Simulation summary

Nb1 Ti1 Zr6 (#139) | r2SCAN | mean atomic volume: 21.9 Å^3/atom
Bi6 Mo1 O12 (#148), free holes | HSE06 + SOC | maximum power factor per unit relaxation time (PF/τ) at room temperature: 9.6 ×10¹⁰ W/(m K² s) | maximum power factor per unit relaxation time (PF/τ) at 600 K: 24 ×10¹⁰ W/(m K² s) | maximum power factor per unit relaxation time (PF/τ) at 900 K: 31 ×10¹⁰ W/(m K² s)
Br6 Hg7 P4 (#14) | r2SCAN+rVV10 | electron band mass: 0.35 m₀
SrZnC2O6 (R-3), S substituting for O, 16.7% S | r2SCAN+D3(BJ)-ATM | calculated largest gap near E_F: 3.526 eV | calculated HOMO-LUMO energy gap ΔE_HL: 3.526 eV
Ti₃SnC₂ MAX phase (#194) | r2SCAN | resistivity–mean free path product along the worst axis: 19.6 ×10⁻¹⁶ Ω m²
Cu2 Mg1 Se2 (#164) | GAM | Debye temperature Θ_D from the average sound velocity: 267.1 K
Al1 Pt1 Sr1 (#57) | r2SCAN | ε_2^inter(0.5 eV): 47 | ε_2^inter(0.75 eV): 28 | ε_2^inter(1 eV): 18 | ε_2^inter(1.25 eV): 14 | ε_2^inter(1.5 eV): 14 | ε_2^inter(2 eV): 16
Ca3(SeO3)2Cl2 (C2) | r2SCAN shifted to the HSE06 gap | refractive index n for 589 nm light polarised at 9° to the c axis: 1.74 | b-axis refractive index at 589 nm: 1.84 | refractive index at 589 nm nearly parallel to a*: 1.86
As2 O1 S1 Se1 (#1), -2.4% biaxial strain parallel to (010), zero out-of-plane strain | HSE06+D3(BJ) (remark: without LO-TO splitting) | maximum zone-center phonon frequency (no LO-TO splitting): 756 cm^-1
Mg8 Y3 (#166) | r2SCAN | number of interstitial electrons per formula unit: 0.65
S2 Sn1 (#227), +3.6% [001]/[110] shear strain | TASK | calculated minimum direct band gap: 2.041 eV; vs measured: unstrained S2 Sn1 (P-3m1): smallest direct gap = 2.88 eV (optical measurement)
Rb1 Te3 (#12) | r2SCAN | r²SCAN energy gap without spin-orbit interaction: 0.08 eV
Ca3 Fe4 Mn4 O24 Sr5 (#8) | r2SCAN+U | electronic density of states at the Fermi level N(E_F): 0.11 per eV per atom
CaCu2O4 (I41/a), O vacancy | r2SCAN with HSE06 band edges (remark: further charges may be stable) | no. of unpaired e⁻ (charge +2): 0.00 | no. of unpaired e⁻ (charge +1): 1 | no. of unpaired e⁻ (charge 0): 0.00
Ca2 Mo3 O8 (#186) | r2SCAN+U | bulk elastic modulus: 122 GPa
Se8 Sn3 Te1 (#166), tin vacancy, at the chemical potential limit most favorable to the defect | r2SCAN+rVV10 with HSE06 band edges (remark: further charges may be stable) | ΔE_f(q = +1) with the Fermi energy at the VBM: 1.24 eV | ΔE_f(q = 0) with the Fermi energy at the VBM: 1.37 eV | ΔE_f(q = -2) with the Fermi energy at the VBM: 2.87 eV